Simulation summary

We ran r2SCAN+U on cobalt manganite (CoMn2O4) [I41/amd] and found that its largest sphere-integrated spin magnetic moment is 3.33 Bohr magnetons, its average spin splitting in the highest 1 eV of occupied states is 0.031 eV, its mean spin splitting ⟨ΔEs⟩ of the empty bands (lowest 1 eV) is 0.015 eV and its energy of the lowest competing magnetic order relative to the lowest altermagnetic order is 0.3 meV per magnetic atom.

We ran r2SCAN+D3(BJ) on a 2D form of platinum disulfide (PtS2) [P63mc] (1 ML) and found that its cleavage energy is 0.41 J/m².

When Ga2SnTe [R3m] is calculated with r2SCAN+rVV10, the bulk modulus K is 45 GPa.

We ran r2SCAN+rVV10 shifted to the HSE06 gap on C24H18Cl2N2PdS2 [P-1] and found that its refractive index for 589 nm light polarised at an angle of 27° to the a-axis is 1.96, its index of refraction at 589 nm for light polarized 20° from the c-axis is 2.26 and its principal refractive index at 589 nm (26° from b) is 4.18.

We ran DFT-r2SCAN on GeO2 [Ama2] and found that its elastic stiffness C44 is 19.7 GPa, its elastic stiffness C55 is 17.5 GPa and its elastic stiffness C66 is 19.0 GPa.

When pyrochlore-type lanthanum zirconate is calculated with HSE12, the volume is 14.2 Å³/atom. In the lab, it shows a volume of 14.26 Å³/atom (diffraction).

We ran r2SCAN+rVV10 on K2TlAs [P21/m] and found that its hole effective mass at 17 degrees from the crystallographic a direction is 0.43 mₑ, its mh* along b is 1.5 mₑ and its hole effective mass at 17 degrees from the direction perpendicular to the ab plane is 6.2 mₑ.

When BiFeIn2O6 [R3] is calculated with r2SCAN+U, the average electron effective mass is 14.00 mₑ.

We ran MS1 on MgTe2O5 [C2/c] and found that its computed Eg is 2.82 eV.

When LaP3O9 [C2221] is calculated with DFT-r2SCAN, the G is 26.5 GPa, the Young modulus is 70.4 GPa, the Poisson ratio is 0.33, the density ρ is 3.42 g/cm3, the bulk modulus B is 66.5 GPa and the universal elastic anisotropy (AU) is 2.3. Experiment gives LaP3O9 (amorphous) a density of 3.26 g/cm³ (melt-quenched glass).

When the Cd5Al2Te8(001) surface [I-4m2] is calculated with DFT-r2SCAN, the γ_surf is 0.35 J/m².

We ran DFT-HSE06 on a C dopant on a N site in a-Al42.86N14.29O42.86 (⟨…⟩ over sites) (remark: this method failed its lab check in oxides; a learned potential made the glass) and found that its charge-state transition level (2+/+) referenced to the VBM is 1.18 eV, its charge-state transition level (2+/+) under the CBM is 3.39 eV, its charge-state transition level (+/0) referenced to the VBM is 1.80 eV, its charge-state transition level (+/0) under the CBM is 2.77 eV, its charge-state transition level (0/-) referenced to the VBM is 2.14 eV and its charge-state transition level (0/-) under the CBM is 2.43 eV.

We ran r2SCAN+rVV10 on Li2IBr [P3m1] and found that its average electron effective mass is 0.41 mₑ.

We ran TPSS on RhCu [Pm-3m] and found that its E_f is 0.16 eV/atom.

We ran r2SCAN+D4 on ZnCdGa4O8 [C2/m] and found that its E_f is -1.89 eV/atom.

When rhombohedral CrI3(0001) covered by tetragonal CoPt(101) is calculated with r2SCAN+rVV10, the shortest nearest-neighbour distance across the interface is 2.76 Å and the interface dipole barrier is 0.20 eV.

When the LiGe2N3(110) surface [Cmc21] (top layer LiGeN, then N) is calculated with DFT-r2SCAN, the change in distance of the outermost Ge atoms from the slab midplane on relaxation is -0.31 Å, the change in distance of the outermost N atoms from the slab midplane on relaxation is -0.02 Å and the change in distance of the outermost Li atoms from the slab midplane on relaxation is 0.01 Å.

We ran r2SCAN+rVV10 on cubic CsCdCl3 [Pm-3m] and found that its average second-order on-site IFC of Cs atoms is 24 N/m, its average second-order on-site IFC of Cd atoms is 93 N/m and its average second-order on-site IFC of Cl atoms is 50 N/m.

We ran DFT-r2SCAN on Mn3Al5 [I4/mmm] and found that its elastic stiffness C11 is 195 GPa, its elastic stiffness C12 is 41.8 GPa, its elastic stiffness C13 is 60.1 GPa, its elastic stiffness C33 is 173 GPa, its elastic stiffness C44 is 99.9 GPa and its elastic stiffness C66 is 110 GPa.

We ran r2SCAN+U on TlNpSn2I8 [P2/m] and found that its Sn 5s orbital occupancy per atom is 2.0, its occupied Sn 5s band center relative to the valence band maximum is -5.71 eV, its Sn 5p orbital occupancy per atom is 1.6, its I 5p orbital occupancy per atom is 5.3 and its occupied I 5p band center relative to the valence band maximum is -1.98 eV.

When a neutral As vacancy (site 1 of 6) in GaAl2As3 [Pm] (24-atom simulation cell) is calculated with DFT-HSE06, the computed E_gap (HOMO-LUMO) is 0.000 eV.

We ran r2SCAN+rVV10 shifted to the HSE06 gap on BaYAgTe3 [Cmcm] and found that its RI (long-wavelength limit) is 2.81, its high-frequency dielectric constant ε∞ is 7.89, its n at 589 nm is 3.18, its long-wavelength birefringence is 0.061, its birefringence at 589 nm is 0.018 and its direct optical absorption onset E_onset at 1 μm⁻¹ is 1.78 eV.

When LiHfIrSn [F-43m] is calculated with mBEEF, the computed smallest valence-to-conduction band gap at the same k-point is 2.376 eV.

We ran DFT-r2SCAN on Mg6GaO8 [Fm-3m] and found that its volume-normalised absorption cross-section of a small spherical particle in water over 400–700 nm is 5.0 μm²/μm³ and its volume-normalised absorption cross-section of a small spherical particle in water over 700–1350 nm is 12 μm²/μm³.